DFT results

Within r2SCAN+rVV10, C2H13NO12Se2U [P-1] is found to have a volume per atom of 10.2 A^3/atom. Experimentally, C2H13NO12Se2U (P-1) has a volume of 10.96 Å³/atom (293 K, diffraction).
rock-salt ytterbium monoselenide was studied in PBEsol, at 300 K with vibrations, on the crystal relaxed again in that, where its volume per atom equals 23.8 A^3/atom. Measurements on YbSe (Fm-3m) find a volume of 26.09 Å³/atom (diffraction).
tetragonal Al3Ga4Sr [P4/mmm, tetragonal] was studied in DFT-r2SCAN, where its volume per atom equals 20.9 A^3/atom.
Within r2SCAN0, orthorhombic SnMg24Ca7O32 [Fmmm, orthorhombic] is found to have a volume per atom of 10.4 A^3/atom.
Within r2SCAN+U, CaEuFeSbO6 [Pm] is found to have a volume per atom of 12.2 A^3/atom.
Within DFT-r2SCAN, triclinic Mo2ZnCuO8 [P1, triclinic] is found to have a volume per atom of 14.3 A^3/atom.
NiRu3Sb8 [P2/m] was studied in DFT-r2SCAN, where its volume per atom equals 21.4 A^3/atom.
Within r2SCAN+rVV10, triclinic ZrBiYPbO6 [P-1, triclinic] is found to have a volume per atom of 15.4 A^3/atom.